- EuMn2Sb2 (P-3m1): r²SCAN+rVV10 E above hull 0.0 meV/atom, atomization energy per atom 3.64 eV per atom, electronic density of states at the Fermi level N(EF) 0.12 per eV per atom, band-structure Sommerfeld coefficient γ_band 1.40 mJ/(mol K²), mass density 6.29 g cm⁻³, DFT+SOC formation energy -0.658 eV per atom
- Ru2NiScC (P4/mmm, No. 123): r2SCAN E above hull 0.0 meV/atom, atomization energy per atom 6.10 eV per atom, electronic density of states at the Fermi level N(EF) 0.25 per eV per atom, band-structure Sommerfeld coefficient γ_band 3.00 mJ/(mol K²), mass density 8.34 g cm⁻³
- WTiSiGe3 (C2), (100) surface, 4.2 Å film: PBEsol+DMFT γel 8.298 mJ/(mol K²)
- LaPtAlN (P4/nmm): r2SCAN E above hull 99 meV/atom, atomization energy per atom 5.85 eV per atom, electronic density of states at the Fermi level N(EF) 0.32 per eV per atom, band-structure Sommerfeld coefficient γ_band 3.04 mJ/(mol K²), mass density 8.89 g cm⁻³, DFT+SOC formation energy -1.345 eV per atom
- PbS2 (R-3m, No. 166): a learned potential, harmonic, on a structure that the potential relaxed and DFT didn't ω_upper/ω_lower of the lowest phonon gap (MLIP, 1 if none) 1, MLIP zero-point energy E_ZPE 32.4 meV/atom, vibrational entropy at 298 K from a machine-learning potential 105.6 J/(mol K)
- MoHfN (P4/nmm, No. 129): r²SCAN, harmonic, at constant volume isochoric heat capacity at 298 K from r2SCAN harmonic lattice dynamics 62.1 J/(mol K)
- Rh2Cr (Cmcm, No. 63): PBEsol+DMFT γel 7.800 mJ/(mol K²)
- cinnabar-type HgSe: PBEsol softest optical mode frequency at q = 0 (negative if unstable) 25.37 1/cm, average linear thermal expansion coefficient at 300 K 23.34 ppm/°C, linear thermal expansivity normal to the c-axis at 300 K 24.45 ppm/°C, linear thermal expansion coefficient parallel to the c axis at 300 K 21.12 ppm/°C, Grüneisen parameter at 300 K 1.351, Cp at 300 K 49.96 J/(mol K) [observed: HgSe (F-43m): Grüneisen parameter = 0.17 (high-temperature value, thermal expansion), heat capacity = 50.4 J/(mol K) (300 K); HgSe (sphalerite, F-43m): linear thermal expansion coefficient = 5.46 10⁻⁶/K (300 K)]
- scheelite-type MoBaO4: PBEsol softest optical mode frequency at q = 0 (negative if unstable) 74.22 1/cm, average linear thermal expansion coefficient at 300 K 12.41 ppm/°C, Grüneisen parameter at 300 K 1.193, Cp at 300 K 118.20 J/(mol K), entropy (298.15 K) 151.02 J/(mol K) [observed: linear thermal expansion coefficient = 8.53 10⁻⁶/K (powder, 298 to 1273 K, high-temperature X-ray diffraction), heat capacity = 114.7 J/(mol K) (298 K), standard entropy = 144.3 J/(mol K) (298 K)]
- Ba15CaO4F24 (Cm): r²SCAN, harmonic r2SCAN ratio of the top to the bottom of the first phonon gap (1 if gapless) 1.13, r2SCAN zero-point vibrational energy 34.1 meV/atom, DFT (r2SCAN) vibrational entropy at T = 298 K 1421 J/(mol K)
- orthorhombic CoYO3: r²SCAN+U Cv(50 K) 8.0 J/(mol K), Cv(100 K) 30.5 J/(mol K), Cv(200 K) 70.0 J/(mol K), Cv(298 K) 92.5 J/(mol K), Cv(600 K) 115.0 J/(mol K), Cv(1000 K) 121.0 J/(mol K)
- VTe2 (C2/m, No. 12): r²SCAN+DMFT at 600 K with a fixed double counting percentage of magnetic-ion-derived states at the poorer edge of the DMFT gap Eg, reported as 0 if Eg is zero or set by a wide band 0.00 %, electronic heat capacity coefficient by DMFT 19.8 mJ/(mol K²)
- a-Nb0.32Ba0.09Te0.59O2.07: r²SCAN+rVV10 (remark: a learned potential made the glass) vibrational entropy at 300 K 2.79 k_B per atom, zero-point energy 63.9 meV/atom
- WIn3N5 (P2_1, No. 4): PET-MAD, harmonic, on a structure that the potential relaxed and DFT didn't ω_upper/ω_lower of the lowest phonon gap (MLIP, 1 if none) 1.12, MLIP zero-point energy E_ZPE 66.1 meV/atom, vibrational entropy at 298 K from a machine-learning potential 204.3 J/(mol K)
- AlTi4N2 (Cmcm, No. 63): r2SCAN E above hull 73 meV/atom, atomization energy per atom 5.85 eV per atom, electronic density of states at the Fermi level N(EF) 0.46 per eV per atom, band-structure Sommerfeld coefficient γ_band 7.56 mJ/(mol K²), mass density 4.67 g cm⁻³
- Cu5Ni6Nb (P2/m, No. 10): r2SCAN E above hull 81 meV/atom, atomization energy per atom 4.50 eV per atom, electronic density of states at the Fermi level N(EF) 0.47 per eV per atom, band-structure Sommerfeld coefficient γ_band 13.3 mJ/(mol K²), mass density 9.25 g cm⁻³